Calculated properties

Calculations on substitutional I on the Se site in ullmannite-type BiIrSe with DD-RSH-CAM (remark: further charges may be stable) yield a charge-state transition level (+/0) referenced to the VBM of 1.01 eV and a donor ionization energy (+/0) of 0.00 eV.

With r2SCAN+rVV10, we obtain for GaSiTe3 (space group P-31m, #162) a mean atomic volume of 29.2 A^3/atom.

Calculations on K2Pb2USe6 (space group C2/m) with HSE06 yield a calculated minimum direct energy gap of 1.78 eV, a calculated fundamental gap including spin–orbit effects of 1.47 eV and a calculated smallest same-k valence-to-conduction gap with SOC of 1.52 eV.

With vdW-DF-cx, we obtain for Ga3AlBAs5 (space group Imm2, #44) a mean atomic volume of 21.5 A^3/atom.

With optB86b-vdW, we obtain for Tl2MgTe4 (space group R-3m) a net spin moment of 0.00 μB per atom.

With r²SCAN, we obtain for NaLiTi7C6N2 (space group P3m1, #156) (spin polarisation off) a mass per unit volume of 4.07 g cm⁻³, a cohesive energy of the solid of 6.30 eV atom⁻¹ and a total density of states (TDOS) at EF of 0.156 per eV per atom.

Calculations on a-SiO2-La2O3 (molar ratio 94.7:5.3) with a learned potential yield a ρ_mass of 2.578 g cm⁻³, an atom density of 65.068 atoms/nm³ and an average coordination number of the cations of 4.227.

With r2SCAN+rVV10, we obtain for Tl2SiS3 (space group P-1, #2) a formation energy of -0.69 eV atom⁻¹.

Calculations on dhcp Pd (space group P63/mmc) with PBEsol yield a mean atomic volume of 14.6 A^3/atom. When Pd (Fm-3m) is measured, the volume is 14.75 Å³/atom (diffraction).

Calculations on CuAgAu2 (space group P4/mmm, #123) with PBEsol + SOC yield an unscreened plasma frequency of 7.7 eV, a Fermi velocity vF (rms) of 1.09 ×10⁶ m/s, a D(EF) including both spins of 0.30 per eV per atom, a total e–ph coupling constant of 0.18, a transport EPC parameter of 0.17 and a phonon energy ħω where cumulative λtr(ω) reaches λtr/2 of 10 meV.

Calculations on BeCdSn2P4 (space group I-4, #82) with PBEsol yield an elastic tensor component C13 of 53.99 GPa, an elastic tensor component C33 of 110.0 GPa, an elastic tensor component C44 of 50.33 GPa, a VRH Poisson's ratio of 0.271, a longitudinal wave velocity of the polycrystalline aggregate of 5.214 km/s and an aggregate shear-wave velocity VS of 2.924 km/s.

With optB88-vdW, we obtain for Rh5Fe (space group P4/mmm, #123) (under an applied pressure of 5 GPa) (remark: not the ground state) a density of electronic states g(E) within roughly 0.2 eV on either side of the Fermi level of 1.247 states/eV per atom, a spin polarisation near the Fermi level of 3.96 % and a maximum site-projected spin moment of 2.382 Bohr magnetons.

With MACE-MPA-0 (machine-learned potential), we obtain for Ti3MoIr2 (space group Cmmm, #65) (+1% equibiaxial strain in (001), other strain components zero) (remark: without LO-TO splitting) a top zone-centre optical mode of 235 1/cm.

Calculations on a Zn-site vacancy in BeZnSi2As4 (space group I-4, #82) with r2SCAN with HSE06 band edges (remark: further charges may be stable) yield a 0–0 transition energy for electron capture starting from charge state +2 of 1.48 eV, a Franck–Condon shift for electron capture at charge +2 of 0.20 eV, a mean phonon energy Eph for capture of an electron by the +2 charge state of 31 meV, a Huang–Rhys factor (lower bound) for electron capture in the +2 charge state of 6.5, a classical activation energy for non-radiative electron capture by a centre of charge +2 of 2.04 eV and an emission maximum assuming radiative electron capture by a center of charge +2 of 1.28 eV.

Calculations on HfNiIr (space group P63/mmc) with r²SCAN yield a formation energy of -0.76 eV atom⁻¹.

With r²SCAN, we obtain for Mg2Co3Sb (space group R-3m, #166) a D(EF) of 0.42 per eV per atom.

With r²SCAN, we obtain for Ba8In3Ga2 (space group Cmmm) a local magnetic moment on Ga of 0.30 Bohr magnetons.

Calculations on VSb2 (space group I4/mcm, #140) with r²SCAN yield a min. optical phonon freq. at Γ (imag. as negative) of 107.5 1/cm.

Calculations on Cu (111) on Sr2TiO4 (001) (K2NiF4 type) with r2SCAN+rVV10 with HSE06 band edges yield an n-type Schottky barrier of 0.81 eV.

With r2SCAN+rVV10, we obtain for La4RuN (space group C2/m) a La 5d contribution to N(EF) in states per eV per La atom of 0.68, a La 4f contribution to N(EF) in states per eV per La atom of 0.073, a Ru 4d contribution to N(EF) in states per eV per Ru atom of 0.24 and a N 2p contribution to N(EF) in states per eV per N atom of 0.10.

With HSE06, we obtain for a random mixed crystal of (La0.375Gd0.625)2O3 (space group Ia-3, #206) a calculated band gap of 4.96 eV.

With r²SCAN, we obtain for Cr2AgAu9 (space group P4/mmm, #123) an average Bader volume per Cr atom of 11.4 Å^3, an average Bader volume per Ag atom of 15.3 Å^3 and an average Bader volume per Au atom of 18.7 Å^3.

Calculations on Y4CuPSe2 (space group P2/m) with r²SCAN yield an Y 4d contribution to N(EF) in states per eV per Y atom of 0.81, a Cu 3d contribution to N(EF) in states per eV per Cu atom of 0.056, a P 3p contribution to N(EF) in states per eV per P atom of 0.097 and a Se 4p contribution to N(EF) in states per eV per Se atom of 0.089.

With r2SCAN+DMFT at 600 K with a fixed double counting, we obtain for FePd6Pt (space group Fm-3m, #225) (double counting: fixed, bands: r2scan, kelvin: 600) a magnetic-ion contribution to the states at the poorer edge of the DMFT gap (0 if there is no gap or a wide band sets it) of 0.00 % and a mean long-time local moment on iron in dynamical mean-field theory of 3.16 Bohr magnetons.

With r2SCAN+rVV10, we obtain for the Ba4Ta2O9 (10-10)/BaSnO3 (110) interface a work of separation of 0.738 J m-2, a shortest interatomic distance across the interface of 2.56 angstrom and an interface dipole barrier of -1.05 eV.

Calculations on holes in CuZnGaSe3 (space group Cm) with r2SCAN + SOC (remark: The undoped crystal's own electrons and holes change the coefficient by 10 μV/K or more up to 10¹⁸ per cm³ at 600 K and up to 10¹⁹ at 900 K, and the second set's often at heavier doping and lower temperature too. Those values, of which some even have their sign reversed, hang on the gap, and on giving electrons and holes the same relaxation time. r2SCAN usually makes a gap too narrow. HSE06 gives these bands a gap of 1.17 eV) yield an absolute Seebeck coefficient S(T = 300 K) at doping level N = 1e+18 cm⁻³ of 552 μV K⁻¹, an absolute Seebeck coefficient S(T = 300 K) at doping level N = 1e+19 cm⁻³ of 354 μV K⁻¹, an absolute Seebeck coefficient S(T = 300 K) at doping level N = 1e+20 cm⁻³ of 166 μV K⁻¹ and an absolute Seebeck coefficient S(T = 300 K) at doping level N = 1e+21 cm⁻³ of 31 μV K⁻¹.

With r2SCAN+U, we obtain for Na2PuO3 (space group C2/c, #15) an absolute local spin moment on Pu including SOC of 3.40 Bohr magnetons.

Calculations on BaCa2P2 (space group P-3m1, #164) (ε_[11-20] = +3%, uniaxial) with HSE06 yield a calculated band gap of 2.11 eV.

Calculations on Ac2AgIn3 (space group Cm) with r²SCAN yield a mean atomic volume of 29.6 A^3/atom.

With r²SCAN, we obtain for V3Mn2Al3 (space group Immm) an average interband dielectric loss factor ε″ over the 800–2500 nm band of 27.

Calculations on CaPt2AlSi (space group P4/nmm, #129) with PET-MAD-S 1.6 (machine-learned potential) yield a bulk modulus of 109 GPa.

With r²SCAN, we obtain for Sr2RhAuIn4 (space group Amm2, #38) a mean net atomic charge of Sr from Bader analysis of 1.36 e, a mean net atomic charge of Rh from Bader analysis of -1.17 e, a mean net atomic charge of Au from Bader analysis of -1.33 e and a mean net atomic charge of In from Bader analysis of -0.06 e.